Calculated properties

With r2SCAN meta-GGA, we obtain for Au2Bi2O2SeS in Imma a D_calc of 10.38 g cm⁻³, a nearest-neighbor distance averaged over all atoms of 2.400 Å, a unit cell dimension a of 5.662 Å, a lattice constant b of 5.691 Å, a lattice parameter c of 18.96 Å and an avg. distance from S to its 2 NNs of 2.403 Å. Calculations on TaPd in P4/nmm (-1.5% biaxial strain in the (001) plane) with EAM (force field) (remark: doubtful: it relaxed to a cell whose proportions differ from the given one's by over 8%) yield a softest optical mode frequency at q = 0 (negative if unstable) of 113.5 cm⁻¹. With r2SCAN meta-GGA, we obtain for cubic CeCu₆O₈Br in No. 225 an enthalpy of formation of -1.30 eV per atom. Calculations on orthorhombic Zr₃Co₂ in No. 71 with r2SCAN meta-GGA yield a shortest Co–Co bond length of 2.43 Å and a Zr–Co nearest-neighbor distance of 2.47 Å. Calculations on tetragonal Zr₁₂AuIn₃ in No. 123 with r2SCAN meta-GGA yield a total DOS at the Fermi energy calculated with SOC of 0.91 per eV per atom. Calculations on cubic Ba₂MnRhO₆ in No. 225 with r²SCAN+U yield a Mn–O nearest-neighbor distance of 1.99 Å, a Rh–O nearest-neighbor distance of 2.00 Å and a Ba–O nearest-neighbor distance of 2.82 Å. Calculations on Ge replacing Al (Ge_Al) (site 2 of 2) in monoclinic Al₂B₃As₃Sb₂ in No. 5 (on 1 of 10 sublattice sites) with DFT (PBEsol) (remark: doubtful: it relaxed to a cell whose proportions differ from the given one's by over 8%) yield a substitution energy E_sub of 1.11 eV. Calculations on monoclinic SrGeN₂ in No. 15 with r2SCAN meta-GGA yield a bulk modulus B of 124 GPa. With r2SCAN meta-GGA, we obtain for rhombohedral MnFe₃Si₄(011̄2) in No. 146 (Si termination above FeSi) an average surface formation energy of 1.91 J/m2 and a mean direction-averaged surface stress (tensile positive) of 1.4 N/m. Calculations on tetragonal Ba₂Pt₄Zn₃Sn in No. 115 with r2SCAN meta-GGA yield a real part of the dielectric function at 633 nm of -8.8 and an imaginary part of the relative permittivity at 633 nm of 16. With TASK, we obtain for tetragonal Cd₂SiS₄ in No. 82 a theoretical energy difference ΔEg between the smallest direct and fundamental band gaps in TASK of 0.29 eV. Calculations on PbZr on amorphous HfSiO4 with r²SCAN with HSE06 band edges (remark: a learned potential made the glass; doubtful) yield a p-type barrier height of 4.744 eV. With r²SCAN+rVV10, we obtain for double perovskite NaLa₂TaO₆ a highest AO figure of merit for longitudinal acoustic waves of 1.31 10⁻¹⁵ s³/kg, a maximum Brillouin figure of merit n⁷p²/(ρv) of 66.6 10⁻⁹ m² s/kg, a dn_avg/dP of 2.92 10⁻³ per GPa and a largest stress-optical coefficient of 4.91 per TPa. Calculations on tetragonal TiVMnFe in No. 99 with r2SCAN meta-GGA yield a bulk modulus B of 88 GPa. Calculations on hole carriers in monoclinic Ag₃Sc(AsO₄)₂ in No. 12 with r²SCAN + SOC (remark: The undoped crystal's own electrons and holes change the coefficient by 10 μV/K or more up to 10¹⁸ per cm³ at 900 K, and the second set's often at heavier doping and lower temperature too. Those values hang on the gap, and on giving electrons and holes the same relaxation time. r2SCAN usually makes a gap too narrow. HSE06 gives these bands a gap of 2.61 eV; The holes are so heavy that they may hop rather than move in bands, which the calculation assumes) yield a thermoelectric power (TEP) at 600 K with doping of 1e+18 per cubic centimetre of 794 uV/K, a thermoelectric power (TEP) at 600 K with doping of 1e+19 per cubic centimetre of 596 uV/K, a thermoelectric power (TEP) at 600 K with doping of 1e+20 per cubic centimetre of 397 uV/K and a thermoelectric power (TEP) at 600 K with doping of 1e+21 per cubic centimetre of 194 uV/K. Calculations on monoclinic TiNbW₂C₃ in No. 8 with DFT-LDA yield an electronic DOS in a window of about ±0.2 eV centered on the Fermi energy of 0.298 states/eV per atom. With r²SCAN+rVV10, we obtain for monoclinic Rb₂Ce₃S₆ in No. 12 a number of 4p electrons per rubidium atom in filled states of 6.0, an occupied Rb 4p band centre relative to EF of -11.17 eV, a number of 5d electrons per cerium atom in filled states of 1.9, a number of 4f electrons per cerium atom in filled states of 1.1, an occupied Ce 4f band centre relative to EF of -0.65 eV and a number of 3p electrons per sulfur atom in filled states of 4.7. Calculations on MnTi(PO4)2 in P21/m (at 600 K) with r²SCAN+U yield an a-axis phonon thermal conductivity κph of 3.1 W/m-K, a κL,b of 2.9 W/m-K and a lattice thermal conductivity κl in the c direction of 2.9 W/m-K. Calculations on orthorhombic LaSc₃Si₃ in No. 63 with r2SCAN meta-GGA yield a volume per atom of 21.5 Å^3/atom. With an estimate of Ce³⁺'s light (PBEsol ΔSCF and a learned potential's force constants), we obtain for orthorhombic BaInI₃ in No. 62 a Ce(III) luminescence Stokes shift (est.) of 0.25 eV and an est. emission FWHM per band (Ce³⁺ doublet, 300 K) of 189 meV. With optB88-vdW+U, we obtain for monoclinic Mg₃Zn₂S₃Se₂ in No. 8 (remark: doubtful: it includes the strain energy of another functional's geometry) an alloy formation enthalpy from the Cm parent compounds Zn₅S₃Se₂ and Mg₅S₃Se₂ of 19.32 meV/atom. With r²SCAN+U, we obtain for Ni7(TeO3)6Cl2 in R-3 a magnitude of ms(Ni) with SOC of 1.68 μB. With DFT (PBEsol), we obtain for BaIrNiAu in R3m (on the lattice of BaIrNiCu) a phonon-induced electrical resistivity parallel to the basal plane at 300 K of 15.53 micro-ohm cm, a c-axis resistivity due to electron-phonon scattering at 300 K of 46.22 micro-ohm cm, a λ of 0.184 and a mean free path of electrons at 300 K of 14.01 nm. Calculations on orthorhombic WCr₅ in No. 65 with TM (remark: doubtful: the run may have ended in a false, metastable or unconverged electronic or spin state) yield a magnetic moment of 0.00 μ_B/atom.